Calculated properties

* Ti2Nb3N6 (P63/mcm), (0001) surface: r2SCAN meta-GGA work function 2.07 eV
* Sr₃AlSb₃ (Cmce): r²SCAN with spin–orbit coupling (remark: The undoped crystal's own electrons and holes change the coefficient by 10 μV/K or more up to 10¹⁹ per cm³ at 900 K, and the second set's often at heavier doping and lower temperature too. Those values hang on the gap, and on giving electrons and holes the same relaxation time. r2SCAN usually makes a gap too narrow. HSE06 gives these bands a gap of 0.83 eV) undoped Seebeck coefficient (b, 300 K) -269 μV/K, undoped Seebeck coefficient (b, 600 K) -93 μV/K, undoped Seebeck coefficient (b, 900 K) -53 μV/K
* U2BiN2 (I4/mmm): HISS net magnetic moment 0.76 μB/atom
* In6SnBi2 (Amm2): r²SCAN+rVV10 interband ε2 (3 eV) 13, interband ε2 (5 eV) 2.5
* ErBi2O4Cl (P4/mmm), O on Cl's site, in the growth that favours it most: r²SCAN with HSE06 band edges formation energy with Fermi level at valence band top (charge +1) 0.75 eV, formation energy with Fermi level at valence band top (charge 0) 1.62 eV, formation energy with Fermi level at valence band top (charge -1) 2.57 eV
* BaCu2Si2O7 (Pnma): HSE06 hybrid DFT sizes of the largest moments within atomic spheres (Cu) 0.74 μB; vs measured: ordered moment = 0.16 μB (for Cu, neutron diffraction)
* YSc₅In₂ (Pbam): r2SCAN meta-GGA mean Bader charge (Y) 0.99 e, mean Bader charge (In) -2.40 e
* pyrochlore Er₂Sn₂O₇: r2SCAN meta-GGA formation energy -2.87 eV/atom
* Cs₂HgS₂ (C2/m): AM05 hole mass (harmonic mean over directions) 1.036 m_e
* LaNiIrGe₂ (I4̄m2): r2SCAN meta-GGA nearest neighbours (Ir–Ge) 2.44 Å, nearest neighbours (Ni–Ge) 2.44 Å, nearest neighbours (La–Ge) 3.24 Å
* Ti₅WAl₂ (I4/mmm): r2SCAN meta-GGA field gradient Vzz (W) 15.1 ×10²¹ V/m², field gradient's asymmetry (W) 0.01, field gradient Vzz (Al) -1.54 ×10²¹ V/m², field gradient's asymmetry (Al) 0.04, quadrupole coupling size (Al) 5.46 MHz, highest NQR line (Al) 1.64 MHz
* Hg₄Te₃S (P4̄m2): r²SCAN with spin–orbit coupling (remark: The undoped crystal's own electrons and holes change the coefficient by 10 μV/K or more up to 10¹⁹ per cm³ at 300 K, up to 10²⁰ at 600 K and up to 10²⁰ at 900 K, and the second set's often at heavier doping and lower temperature too. Those values, of which some even have their sign reversed, hang on the gap, and on giving electrons and holes the same relaxation time. r2SCAN usually makes a gap too narrow) undoped Seebeck coefficient (a, 300 K) -74 μV/K, undoped Seebeck coefficient (a, 600 K) -51 μV/K, undoped Seebeck coefficient (a, 900 K) -42 μV/K, undoped Seebeck coefficient (c, 300 K) -13 μV/K, undoped Seebeck coefficient (c, 600 K) -73 μV/K, undoped Seebeck coefficient (c, 900 K) -98 μV/K
* Si₀.₅La₀.₃₃B₀.₁₇O₁.₇₅ glass: r²SCAN+rVV10 (remark: a learned potential made the glass) electronic dielectric constant 2.89, static dielectric constant 10.4
* HgZn3Se4 (Pmn21), (010) surface, ending in HgZnSe over Se, from the bulk band edges: r²SCAN+rVV10 surface ionization energy 5.80 eV
* BaHfBi₂ (R3̄m), +2% biaxial strain in the (0001) plane, other dimensions held: r²SCAN+SOC theoretical band gap 0.00 eV
* Ti₃SiGe₂ (P6₃/mmc): HISS density of states within about 0.4 eV of the Fermi level 0.208 states/eV per atom